Simulation summary

We ran r2SCAN+rVV10 on the Y5BiTe5 (010) surface (space group C2/m, No. 12) (terminated by Y5BiTe5 over Y5BiTe5) and found that its E_vac − E_F is 3.4 eV.

We ran HSE06 hybrid DFT on the Sc4SiTe3 (100) surface (space group I4/mmm, No. 139) (thickness t = 11.4 Å) and found that its E_vac − E_F is 3.3 eV.

When the (11-20) surface of Zr2O (space group P-3m1) (8.2 Å film) is calculated with DFT-LDA, the E_vac − E_F is 3.2 eV.

We ran r2SCAN meta-GGA on the (010) surface of Sc6Co2Ge (space group Immm) (no spin) and found that its E_vac − E_F is 2.7 eV.

When the Ti3Pd5 (100) surface (space group P4/mmm, No. 123) (terminated by a half-occupied layer of Ti2Pd2 over TiPd3) is calculated with r2SCAN meta-GGA, the E_vac − E_F is 3.9 eV.

When the TaNiAs (110) surface (space group Pnma, No. 62) (spin-unpolarized) is calculated with r2SCAN meta-GGA, the E_vac − E_F is 4.8 eV.

When the (100) surface of Ti5WZn2 (space group I4/mmm) (11.3 Å film) is calculated with r2SCAN meta-GGA, the E_vac − E_F is 4.3 eV.

We ran r2SCAN meta-GGA on the YCo3 (0001) surface (space group R-3m, No. 166) (terminated by Y over 3 Co) and found that its E_vac − E_F is 2.5 eV.

When the (10-17) surface of Ti3Mo2Tc2 (space group R-3m) is calculated with r2SCAN meta-GGA, the E_vac − E_F is 4.6 eV.

When the (311) surface of Cu3Ge (space group Pm-3m) (6.6 Å film) is calculated with GAM, the E_vac − E_F is 4.3 eV. Experiment gives Cu3Ge (ε1 (orthorhombic), Pmmn) a work function of 4.47 eV (film, epitaxial on c-plane sapphire, twinned, average over surface, KPFM).

We ran SOGGA on a (110)-oriented film of Hf5RuRh4 (around 9 angstroms thick, outermost rhodium swapped out for cobalt) and found that its E_vac − E_F is 4.0 eV.

When the BaNiGe (101) surface (space group Pnma, No. 62) (terminated by Ba over BaGe) is calculated with r2SCAN meta-GGA, the E_vac − E_F is 1.9 eV.

We ran r2SCAN meta-GGA on the Mn3Ga2Al (010) surface (space group Cmmm, No. 65) and found that its E_vac − E_F is 4.4 eV.

When the ordered CrAs0.5P0.5 (012) surface (space group Pmmn, No. 59) is calculated with r2SCAN meta-GGA, the E_vac − E_F is 4.5 eV.

We ran optPBE-vdW on the VPt4Pd2 (110) surface (space group C2/m, No. 12) (thickness t = 10.5 Å) and found that its E_vac − E_F is 5.3 eV.

When a (11-20)-oriented film of Ni2CuIn2 (slab thickness of about 8 Å, indexed in the ordered cell, In atoms nearest the surface replaced with Sn) is calculated with DFT (PBEsol), the E_vac − E_F is 4.6 eV.

When the LiSr3IrO6 (001) surface (space group C2/c, No. 15) (terminated by O over LiSr) is calculated with r2SCAN meta-GGA, the E_vac − E_F is 3.5 eV.

We ran r2SCAN meta-GGA on the (012) surface of MnPdPt (space group Pnma) and found that its E_vac − E_F is 4.7 eV.

When the (100) surface of CrP2 (space group C2/m) (7.1 Å film) is calculated with HSE06 hybrid DFT, the E_vac − E_F is 4.6 eV.

We ran r2SCAN meta-GGA on the (31-2) surface of NiGe (space group C2/m) (ending in 2 Ge over Ni) and found that its E_vac − E_F is 4.8 eV.

We ran r2SCAN meta-GGA on the L12 FePd3 (111) surface (terminated by FePd3 over FePd3) and found that its E_vac − E_F is 4.9 eV.

When the MnCoZn2 (112) surface (space group Immm, No. 71) is calculated with r2SCAN meta-GGA, the E_vac − E_F is 4.7 eV.

When the hexagonal iron monostannide (0001) surface is calculated with r2SCAN meta-GGA, the E_vac − E_F is 4.7 eV. In the lab, FeSn (hexagonal kagome (alternating Fe3Sn and Sn2 layers), P6/mmm) shows a work function of 4.1 eV (film, (0001) face, secondary electron cut-off photoemission).

When the La5Ag3 (110) surface (space group P4/mmm, No. 123) (thickness t = 5.3 Å) is calculated with HSE06 hybrid DFT, the E_vac − E_F is 2.7 eV.